Computed values

Within r²SCAN+rVV10, CuMnP2S6 in C2 is found to have a shear elastic modulus of 17.9 GPa, an E-modulus of 45.5 GPa, a Poisson ratio of 0.27, a theoretical density of 3.14 g/cm3, an incompressibility K of 26.2 GPa and a universal anisotropy index A^U of 4.2.

Within HSE06 hybrid DFT, Cs₃I₄Re₃S₄ in Fm3̄m is found to have a calculated E_gap of 3.28 eV.

BaO₅Sr₂Ti in Immm was studied in HSE06 hybrid DFT, where its calculated E_gap equals 4.31 eV.

Within r2SCAN meta-GGA, CsF₆K₂Sc in P2₁/c is found to have an energy separation ΔE to the next valence band of 0.00 eV.

Ba₆Ga₂O in P2₁/c was studied in r2SCAN meta-GGA (remark: metallic, and in good metals electrons carry most of the heat), where its ratio of bulk to shear moduli (K/G) equals 1.79, its compressional wave velocity equals 2.63 km/s, its transverse sound velocity equals 1.49 km/s, its average elastic wave velocity vm equals 1.65 km/s, its θD equals 146 K and its amorphous limit of the lattice thermal conductivity equals 0.27 W/mK.

Within HSE06 hybrid DFT, H₂I₂U in P3̄m1 is found to have a calculated E_gap of 2.52 eV.

Within r²SCAN+U, O₇P₂V in P1̄ is found to have a rate of change of the band gap with pressure of 23.3 meV/GPa, a calculated slope of Eg versus the natural logarithm of volume of -0.95 eV, a calculated V(∂Eg^dir/∂V) of -1.10 eV, a fractional change in magnetic moment per fractional change in volume of 0.05 and an incompressibility K of 40.6 GPa.

Within r2SCAN meta-GGA, O₅PbTi₂ in Pmmn is found to have a Ti–O nearest-neighbor distance of 1.70 angstrom and a Pb–O nearest-neighbor distance of 2.57 angstrom.

Within optPBE-vdW, CsCuSe in Cmcm is found to have an aggregate shear-wave velocity VS of 1.178 km/s and a Debye temperature from elastic constants of 117.7 K.

CuNO₃ in R3̄c was studied in r²SCAN shifted to the HSE06 gap, where its calculated optical absorption onset relative to Eg equals 0.09 eV, its direct-transition absorption onset at α = 10 × 10⁴ cm⁻¹ equals 1.84 eV, its α at 589 nm (direct transitions only) equals 29 per μm and its limiting efficiency of a 0.5-micrometre-thick solar cell based on the direct absorption spectrum equals 27.8 %.

6H-Ba₃EuO₉Ru₂ was studied in r2SCAN meta-GGA, where its fractional change in magnetic moment per fractional change in volume equals 0.50 and its incompressibility K equals 107 GPa.

In the lab, undoped SnS0.25Se0.75 (alloy, Pnma) shows a band gap of 0.99 eV (77 K). Within HSE06 hybrid DFT, the random-alloy phase of SnSSe (75% Se) in Pnma is found to have a calculated E_gap of 1.07 eV.

Within r²SCANh, SiN in Pbca (remark: without LO-TO splitting) is found to have a highest phonon wavenumber at q = 0 (without LO–TO splitting) of 996 cm^-1.

ZnGeP₂(110) [I4̄2d] with a MoP(101̄1) [P6̄m2] overlayer was studied in r²SCAN+rVV10, where its shortest interfacial contact distance equals 2.38 angstrom and its interface dipole Δ equals -0.50 eV.

Within r²SCANh, Lu2W3O12 in Pbcn is found to have a calculated smallest direct gap of 6.10 eV, a theoretical density of 5.29 g/cm3 and a signed distance to the hull of all other phases (positive above) of -8 meV per atom.

Au₂GaY (101̄0) in P6₃/mmc (outermost layer half a layer of Ga, subsurface YAu₂) was studied in r2SCAN meta-GGA, where its Δz of surface Ga (positive away from the slab center) equals 0.11 angstrom.

melt-quenched amorphous Ta₀.₅₈Y₀.₃₁Hf₀.₁₁Ox was studied in r²SCAN+rVV10 (remark: a learned potential made the glass; this method failed its lab check; its conductivities tend to be low), where its AF thermal conductivity at 100 K equals 0.408 W/mK, its AF thermal conductivity at 150 K equals 0.553 W/mK, its AF thermal conductivity at 200 K equals 0.657 W/mK, its AF thermal conductivity at 250 K equals 0.733 W/mK, its AF thermal conductivity at 400 K equals 0.857 W/mK and its AF thermal conductivity at 500 K equals 0.897 W/mK.

In0.3125Al0.6875N/In0.125Al0.875N on GaN(0001) was studied in HSE06 + spin-orbit coupling, where its conduction band offset Ec(second layer) − Ec(first layer) equals 0.887 eV, its calculated Eg(first layer) equals 2.91 eV and its calculated Eg(second layer) equals 4.34 eV.

Within r2SCAN meta-GGA, Ir5Au in Cmmm (+2% biaxial strain in the (100) plane, other dimensions held) is found to have an average nearest-neighbor distance of 2.710 angstrom, a min. Au–1NN distance of 2.774 angstrom and a maximum distance from Au to its first-shell neighbors of 2.863 angstrom.

CoCrLa₂O₆ in P2₁/c was studied in r²SCAN+U, where its cell volume per atom equals 11.5 A^3/atom.

Within r²SCAN+rVV10, BiRb₂Tl in P2₁/m is found to have an effective electron mass in the b direction of 0.090 m0, an effective mass mn* for electrons 19° away from [101̄] of 0.23 m0 and an effective mass mn* for electrons 2° away from [101] of 2.4 m0.

Within HSE06 + spin-orbit coupling, hole carriers in cubic Na₃Sb in Fm3̄m is found to have a 900 K Seebeck coefficient when doped to 1e+18 carriers per cubic centimeter of 563 μV/K, a 900 K Seebeck coefficient when doped to 1e+19 carriers per cubic centimeter of 516 μV/K, a 900 K Seebeck coefficient when doped to 1e+20 carriers per cubic centimeter of 323 μV/K and a 900 K Seebeck coefficient when doped to 1e+21 carriers per cubic centimeter of 152 μV/K.

Within r²SCAN + spin-orbit coupling, negative charge carriers (e⁻) in h-GaTe (remark: The undoped crystal's own electrons and holes change the coefficient by 10 μV/K or more up to 10¹⁸ per cm³ at 600 K and up to 10¹⁹ at 900 K, and the second set's often at heavier doping and lower temperature too. Those values hang on the gap, and on giving electrons and holes the same relaxation time. r2SCAN usually makes a gap too narrow. HSE06 gives these bands a gap of 0.78 eV) is found to have a 600 K Seebeck coefficient when doped to 1e+18 carriers per cubic centimeter of -426 μV/K, a 600 K Seebeck coefficient when doped to 1e+19 carriers per cubic centimeter of -323 μV/K and a 600 K Seebeck coefficient when doped to 1e+20 carriers per cubic centimeter of -146 μV/K.

BaGaZn in P6₃/mmc (at the lattice parameters of SrZnGa) was studied in r2SCAN meta-GGA (remark: without LO-TO splitting), where its highest phonon wavenumber at q = 0 (without LO–TO splitting) equals 182 cm^-1.

LiRh₃Zr₂ in P4/mmm was studied in r2SCAN meta-GGA, where its formation energy from the elements equals -0.74 eV/atom.

Within r²SCAN+rVV10, CrTeSe4 in C2/m (at 300 K) is found to have a lattice contribution to the thermal conductivity of 8.6 W/mK, a kL (no isotope scattering) of 8.8 W/mK, a phonon thermal conductivity κph in grains of size 100 nm of 5.3 W/mK, a lattice heat diffusivity of 5.3 mm²/s, an isochoric volumetric heat capacity of 1.63 MJ/(m³ K) and a heat-capacity-weighted anharmonic phonon linewidth as a percentage of frequency of 0.99.

A neutral Fe vacancy in CaFeIrSi2 in I-4m2 (Fe-rich) was studied in r2SCAN meta-GGA, where its E_form equals 1.15 eV.

Within r²SCAN+rVV10, HfNa₂Se₆U₂ in C2/m is found to have an on-site magnetic moment m_U of 2.56 μ_B and an on-site magnetic moment m_Hf of 0.14 μ_B.

Within r2SCAN meta-GGA, AgGaLa₂ in Fm3̄m is found to have an on-site magnetic moment m_La of 0.07 μ_B.

Y2PTe in P63/mmc was studied in r²SCAN+rVV10, where its formation energy from the elements equals -1.84 eV/atom.

Within r2SCAN meta-GGA, YbSe2 in P4/nmm is found to have a R at λ = 450 nm of 32 %, a R at λ = 550 nm of 57 %, a R at λ = 633 nm of 62 % and a R at λ = 650 nm of 63 %.

Within MACE-MPA-0 (machine-learned potential), a neutral Pd-on-Zr antisite (next to 5 Ge, 6 Pd and 4 Zr) in ZrPdGe in P21/m (36-atom cell, from the pure elements) is found to have an E_form of 1.63 eV.